Tl2HfCl6 (Fm-3m, cubic) by HSE06 hybrid DFT => calculated bandgap energy 5.01 eV
P2ICl7 (P21, monoclinic) by r2SCAN+D4 => V/N 30.1 Å³/atom
BeHg3S4 (P-43m) by DFT (PBEsol) => V/N 22.1 Å³/atom
C54-TiSi2, ε_[010] = +1.5%, uniaxial by DFT (PBE) => DOS within ~0.2 eV of EF 0.376 states/eV per atom, strain energy per atom 2.836 meV per atom, uniaxial stress σ (positive in tension) 4.323 GPa
ReAlSi (Cmcm) by r2SCAN meta-GGA => V/N 13.4 Å³/atom
Ba2PbGeO6 (Fm-3m, cubic), non-spin-polarized by DFT (PBE) => density 7.55 g cm⁻³, cohesion energy 4.79 eV atom⁻¹, D(EF) 0.16 per eV per atom
Mn2Pd4As (I4/mmm, tetragonal) by r2SCAN meta-GGA => site magnetic moment (max.) 4.11 μB, magnetization 0.00 T, magnitude of the spin polarization at the Fermi level 0.0 %, min(E_non-FM) − EFM -160 meV per magnetic atom
La2NiPt (Amm2, orthorhombic) by r2SCAN meta-GGA => total magnetic moment per atom 0.00 μB/atom
NaNCO (R3m, rhombohedral), biaxial ε∥ = +2%, (11-20) plane by AM05 => calculated direct band gap 4.635 eV
Co2PtO6 (P-31m, trigonal) by r2SCAN meta-GGA => V/N 11.0 Å³/atom
Ca3Cr2O5 (Immm) by r2SCAN meta-GGA => density 4.06 g cm⁻³, cohesion energy 5.45 eV atom⁻¹
VSeCl (I-4m2, tetragonal) by r2SCAN meta-GGA => density 4.19 g cm⁻³, cohesion energy 4.11 eV atom⁻¹
Hf6IrPt2 (I4/mmm) by r2SCAN meta-GGA => total magnetic moment per atom 0.00 μB/atom
NiMnCr2O6 (R3, rhombohedral) by r2SCAN meta-GGA => density 5.51 g cm⁻³, formation energy ΔEcp relative to the most competing phases 30 meV per atom, cohesion energy 5.25 eV atom⁻¹
Cs2ZrI6 (P-3m1, trigonal) by r2SCAN+rVV10 => E_form -1.45 eV atom⁻¹
CsPd3B (P6/mmm) by r2SCAN meta-GGA => total magnetic moment per atom 0.00 μB/atom
zinc-blende BAs, ε_[001] = +0.8%, uniaxial by DFT-LDA => V/N 13.4 Å³/atom; vs expt.: unstrained BAs (F-43m): volume 13.63 Å³/atom (diffraction)
Ti2AlN (P63/mmc, hexagonal) by r2SCAN meta-GGA => phonon-limited basal-plane resistivity at 300 K 16.13 micro-ohm cm, phonon-limited resistivity along the c axis at 300 K 24.27 micro-ohm cm, λe-ph 0.282, electron mean free path at 300 K 8.207 nm; vs expt.: resistivity 25 μΩ cm (300 K, residual resistivity ratio 8.6), resistivity 35.002 μΩ cm (MAX phase, polycrystal, conductivity of a pellet)
ZnO (F-43m) by optB88-vdW => E − EWZ 11.33 meV per atom
RbBaF3 (Pnma, orthorhombic) by r2SCAN meta-GGA => density 4.05 g cm⁻³, formation energy ΔEcp relative to the most competing phases 77 meV per atom, cohesion energy 4.67 eV atom⁻¹
MgNiSb (Pnma, orthorhombic) by DFT (PBEsol) => V/N 18.1 Å³/atom
full-Heusler ZrNi2Ga by DFT (PBEsol) => V/N 13.7 Å³/atom; vs expt.: volume 14.21 Å³/atom (diffraction)
CdIrSi3 (I4mm, tetragonal) by PET-MAD-S 1.6 (machine-learned potential) => V/N 16.2 Å³/atom
BaSn3I8 (R-3m, rhombohedral) by r2SCAN+rVV10 => E_form -0.87 eV atom⁻¹
La2ZnSb4 (P-4m2, tetragonal) by DFT (PBE) => current spin polarization (I_maj − I_min)/(I_maj + I_min) 0.0 %, plasma frequency anisotropy (ωp,max − ωp,min) 3.24 eV
CsLiWO4 (I-4, tetragonal) by r2SCAN meta-GGA => V/N 20.6 Å³/atom
Ga2TeSe (P3m1), sheet, 3 layers by PBEsol+D3(BJ) => cleavage energy 0.52 J m⁻²
BaMg2Sb2 (P-3m1, trigonal), biaxial ε∥ = -0.8%, (0001) plane by HSE06@PBE => calculated direct band gap 2.209 eV
Sr2InTaO6 (I4/m, tetragonal) by an optimally tuned hybrid with spin-orbit coupling => calculated bandgap energy 6.61 eV; vs expt.: Sr2InTaO6 (P21/c): band gap 3.84 eV (powder, diffuse reflectance)
In2AgF3 (P-3m1, trigonal) by DFT (PBEsol) => V/N 17.1 Å³/atom
KSnAs (P63mc, hexagonal) by r2SCAN meta-GGA => static εr 11.4
MgZnO2 (P-6m2, hexagonal), biaxial ε∥ = -2%, (0001) plane by r2SCAN+D3(BJ) => calculated direct band gap 2.558 eV; vs expt.: MgZnO2 (alloy, P63mc): band gap 4.5 eV (film)